Q: What does DFT-r2SCAN give for LaTa2N4 (Cmcm)?
A: The shear modulus of elasticity is 149 GPa, the elastic modulus is 372 GPa, the Poisson's ratio (μ) is 0.25, the ρ is 10.6 g cm⁻³, the bulk modulus of elasticity is 251 GPa and the universal anisotropy index A^U is 0.07.

Task: estimate the r2SCAN+rVV10 result for GeSe2F5 (C2/m).
Answer: shear modulus of elasticity 16.4 GPa, elastic modulus 42.1 GPa, Poisson's ratio (μ) 0.29, ρ 4.24 g cm⁻³, bulk modulus of elasticity 22.9 GPa and universal anisotropy index A^U 16

Q: What does DFT-r2SCAN give for BaIn (Cmcm)?
A: The shear modulus of elasticity is 16.3 GPa, the elastic modulus is 39.8 GPa, the Poisson's ratio (μ) is 0.22, the ρ is 5.74 g cm⁻³, the bulk modulus of elasticity is 24.0 GPa and the universal anisotropy index A^U is 0.42.

Task: estimate the DFT-r2SCAN result for TiNb3O4 (Pm-3n).
Answer: shear modulus of elasticity 150 GPa and elastic modulus 376 GPa

Task: estimate the DFT-r2SCAN result for NiIr2 (C2/m).
Answer: shear modulus of elasticity 125 GPa, elastic modulus 331 GPa, Poisson's ratio (μ) 0.32, ρ 18.6 g cm⁻³, bulk modulus of elasticity 305 GPa and universal anisotropy index A^U 0.39

Task: estimate the DFT-r2SCAN result for Zr$_4$NiRu (I422).
Answer: shear modulus of elasticity 20.9 GPa, elastic modulus 59.3 GPa, Poisson's ratio (μ) 0.42, ρ 7.52 g cm⁻³, bulk modulus of elasticity 116 GPa and universal anisotropy index A^U 2.9

Task: estimate the DFT-r2SCAN result for Sc$_4$Pt$_3$Zn (R$\bar{3}$m).
Answer: shear modulus of elasticity 31.8 GPa, elastic modulus 88.3 GPa, Poisson's ratio (μ) 0.39, ρ 9.65 g cm⁻³, bulk modulus of elasticity 130 GPa and universal anisotropy index A^U 2.3

Task: estimate the DFT-r2SCAN result for Sr$_3$YIn$_4$ (P4/mmm).
Answer: shear modulus of elasticity 19.9 GPa, elastic modulus 50.5 GPa, Poisson's ratio (μ) 0.27, ρ 5.35 g cm⁻³, bulk modulus of elasticity 36.3 GPa and universal anisotropy index A^U 2.9

Task: estimate the DFT-r2SCAN result for lithium indium disulfide (LiInS$_2$) (P3m1).
Answer: shear modulus of elasticity 18 GPa and elastic modulus 48 GPa

Task: estimate the DFT-r2SCAN result for Na$_3$BN$_2$ (P2$_1$/c).
Answer: shear modulus of elasticity 25.5 GPa, elastic modulus 65.6 GPa, Poisson's ratio (μ) 0.29, ρ 2.19 g cm⁻³, bulk modulus of elasticity 50.9 GPa and universal anisotropy index A^U 0.70
As measured, it has a density of 2.15 g/cm³ (monoclinic, X-ray density from lattice parameters).

Q: What does DFT-r2SCAN give for Zn2SnGeSb4 (I-4)?
A: The shear modulus of elasticity is 29 GPa and the elastic modulus is 73 GPa.

Q: What does r2SCAN+rVV10 give for Y3Sb2Se (Immm)?
A: The shear modulus of elasticity is 44.5 GPa, the elastic modulus is 110 GPa, the Poisson's ratio (μ) is 0.24, the ρ is 5.91 g cm⁻³, the bulk modulus of elasticity is 71.0 GPa and the universal anisotropy index A^U is 1.1.

Task: estimate the r2SCAN+rVV10 result for BaY$_2$Se$_3$ (P$\bar{3}$m1).
Answer: shear modulus of elasticity 36 GPa and elastic modulus 92 GPa

Q: What does DFT-r2SCAN give for YMgPtZn (F-43m)?
A: The shear modulus of elasticity is 28.4 GPa, the elastic modulus is 77.1 GPa, the Poisson's ratio (μ) is 0.36, the ρ is 8.13 g cm⁻³, the bulk modulus of elasticity is 91.9 GPa and the universal anisotropy index A^U is 0.15.

Q: What does DFT-r2SCAN give for Bi2O2S (P-3m1)?
A: The shear modulus of elasticity is 44.1 GPa, the elastic modulus is 116 GPa, the Poisson's ratio (μ) is 0.32, the ρ is 8.66 g cm⁻³, the bulk modulus of elasticity is 105 GPa and the universal anisotropy index A^U is 0.36.

Task: estimate the DFT-r2SCAN result for IrPSe (Pbca).
Answer: shear modulus of elasticity 112 GPa, elastic modulus 275 GPa, Poisson's ratio (μ) 0.23, ρ 9.90 g cm⁻³, bulk modulus of elasticity 171 GPa and universal anisotropy index A^U 0.31
In the lab, IrPSe (pyrite type, P213) shows a density of 10.3 g/cm³ (298 K, ordered, X-ray density).

Q: What does r2SCAN+rVV10 give for SnTeS$_4$ (P$\bar{3}$m1)?
A: The shear modulus of elasticity is 20 GPa and the elastic modulus is 51 GPa.

Q: What does DFT-r2SCAN give for CdIn$_2$GeN$_4$ (Pmn2$_1$)?
A: The shear modulus of elasticity is 64 GPa and the elastic modulus is 169 GPa.

Task: estimate the DFT-r2SCAN result for ScHfAs$_2$ (R$\bar{3}$m).
Answer: shear modulus of elasticity 69.8 GPa, elastic modulus 173 GPa, Poisson's ratio (μ) 0.24, ρ 7.75 g cm⁻³, bulk modulus of elasticity 111 GPa and universal anisotropy index A^U 0.81

Q: What does DFT-r2SCAN give for Sr2Pd2Ge (Fdd2)?
A: The shear modulus of elasticity is 24.1 GPa, the elastic modulus is 63.2 GPa, the Poisson's ratio (μ) is 0.31, the ρ is 6.40 g cm⁻³, the bulk modulus of elasticity is 56.3 GPa and the universal anisotropy index A^U is 0.27.

Task: estimate the DFT-r2SCAN result for PdPt$_2$AgB (P4/mmm).
Answer: shear modulus of elasticity 51.2 GPa, elastic modulus 141 GPa, Poisson's ratio (μ) 0.37, ρ 14 g cm⁻³, bulk modulus of elasticity 186 GPa and universal anisotropy index A^U 2.5

Q: What does r2SCAN+U give for Sr$_5$Ti$_4$MoO$_{15}$ (Cmmm)?
A: The shear modulus of elasticity is 113 GPa, the elastic modulus is 282 GPa, the Poisson's ratio (μ) is 0.25, the ρ is 5.28 g cm⁻³, the bulk modulus of elasticity is 185 GPa and the universal anisotropy index A^U is 0.01.

Q: What does DFT-r2SCAN give for CsLi$_2$(OH)$_3$ (P2$_1$/m)?
A: The shear modulus of elasticity is 15.6 GPa, the elastic modulus is 39.3 GPa, the Poisson's ratio (μ) is 0.26, the ρ is 3.22 g cm⁻³, the bulk modulus of elasticity is 25.5 GPa and the universal anisotropy index A^U is 1.3.

Q: What does r2SCAN+U give for Sr$_4$NiTaO$_8$ (Cmmm)?
A: The shear modulus of elasticity is 55 GPa and the elastic modulus is 144 GPa.

Q: What does DFT-r2SCAN give for Ca$_6$AuZn (I4/mmm)?
A: The shear modulus of elasticity is 14.9 GPa, the elastic modulus is 37.5 GPa, the Poisson's ratio (μ) is 0.26, the ρ is 3.18 g cm⁻³, the bulk modulus of elasticity is 26.0 GPa and the universal anisotropy index A^U is 0.19.

Task: estimate the r2SCAN+U result for FeF2 (C2/m).
Answer: shear modulus of elasticity 18.5 GPa, elastic modulus 49.7 GPa, Poisson's ratio (μ) 0.34, ρ 4.08 g cm⁻³, bulk modulus of elasticity 33.6 GPa and universal anisotropy index A^U 4.7
In the lab, FeF2 (P42/mnm) shows a bulk modulus of 103.7 GPa (298 K, from measured elastic constants). In the lab, FeF2 (rutile, P42/mnm) shows a density of 4.28 g/cm³.

Task: estimate the DFT-r2SCAN result for Y4GaSnN (Cmcm).
Answer: shear modulus of elasticity 50.3 GPa, elastic modulus 124 GPa, Poisson's ratio (μ) 0.24, ρ 5.44 g cm⁻³, bulk modulus of elasticity 77.9 GPa and universal anisotropy index A^U 0.34

Q: What does DFT-r2SCAN give for Mn$_2$Pt$_5$Ga (Pbam)?
A: The shear modulus of elasticity is 74.0 GPa, the elastic modulus is 198 GPa, the Poisson's ratio (μ) is 0.34, the ρ is 16.1 g cm⁻³, the bulk modulus of elasticity is 206 GPa and the universal anisotropy index A^U is 0.56.

Q: What does DFT-r2SCAN give for ScHf$_2$Ni$_4$Ge$_4$ (Immm)?
A: The shear modulus of elasticity is 94.0 GPa, the elastic modulus is 236 GPa, the Poisson's ratio (μ) is 0.26, the ρ is 9.47 g cm⁻³, the bulk modulus of elasticity is 160 GPa and the universal anisotropy index A^U is 0.06.

Q: What does DFT-r2SCAN give for HfIrZn$_2$ (Pmmn)?
A: The shear modulus of elasticity is 58.5 GPa, the elastic modulus is 156 GPa, the Poisson's ratio (μ) is 0.33, the ρ is 13.4 g cm⁻³, the bulk modulus of elasticity is 152 GPa and the universal anisotropy index A^U is 0.35.

Q: What does r2SCAN+rVV10 give for Ag$_3$VS$_4$ (P$\bar{4}$3m)?
A: The shear modulus of elasticity is 9.0 GPa, the elastic modulus is 24.3 GPa, the Poisson's ratio (μ) is 0.35, the ρ is 4.02 g cm⁻³, the bulk modulus of elasticity is 27.0 GPa and the universal anisotropy index A^U is 2.5.

Q: What does r2SCAN+rVV10 give for Ca$_2$LaZn$_2$Si$_2$ (R$\bar{3}$m)?
A: The shear modulus of elasticity is 30.1 GPa, the elastic modulus is 74.6 GPa, the Poisson's ratio (μ) is 0.24, the ρ is 3.79 g cm⁻³, the bulk modulus of elasticity is 44.3 GPa and the universal anisotropy index A^U is 2.5.